## columbite-type tin dioxide
r2SCAN meta-GGA results
average volume per atom: 11.9 A^3/atom
observed: SnO2 (P42/mnm): volume = 11.91 Å³/atom (diffraction)

## ScHfCo2 [Fm-3m]
r2SCAN meta-GGA results
d ln M/d ln V: 1.76
bulk modulus: 131 GPa

## rhombohedral AgTi2(AsO4)3 [R-3c]
r2SCAN meta-GGA results
effective mass of holes in the a–b plane: 12 mₑ
hole effective mass along [001]: 2.9 mₑ

## triclinic CoSnF4 [P-1]
r2SCAN+U results
zz component of the Sn electric-field-gradient tensor in its principal axis system: -18.7 ×10²¹ V/m²
η of the EFG at Sn: 0.27

## LaZn2Al2 [I4/mmm]
PET-OMat-S (machine-learned potential) results
ΔEf: -0.46 eV atom⁻¹

## triclinic InRhTiO5 [P-1]
r2SCAN meta-GGA results
magnetic moment: 0.00 Bohr magnetons per atom

## trigonal CsLaSnI6 [P312]
r2SCAN+rVV10 shifted to the HSE06 gap results
real part of the refractive index at 589 nm with the electric field perpendicular to c: 2.17
nc(589 nm): 2.11

## Fm-3m PbSe(110) on R-3m RbErS2(10-14)
r2SCAN+rVV10 results
work of separation (WoS): 0.47 J/m²
minimum distance across the interface d_min: 2.92 Å
interface dipole potential: 0.88 eV

## tetragonal Na2MgB4N4H20 [I41/a]
r2SCAN meta-GGA results
energy above the convex hull: 37 meV atom⁻¹
cohesive energy: 3.47 eV atom⁻¹
D_calc: 1.17 g cm⁻³

## monoclinic Na3Ho2ErS6 [C2/m]
r2SCAN meta-GGA results
ΔEf: -2.15 eV atom⁻¹

## (10-10) hexagonal BaPd3Sn2 surface [P6mm], terminated by a half-occupied layer of BaPd, with Sn beneath
r2SCAN meta-GGA results
azimuthally averaged tensile surface stress: 1.2 N/m

## trigonal manganese disulfide [P-3m1]
HSE06 hybrid DFT results
magnetic moment: 1.00 Bohr magnetons per atom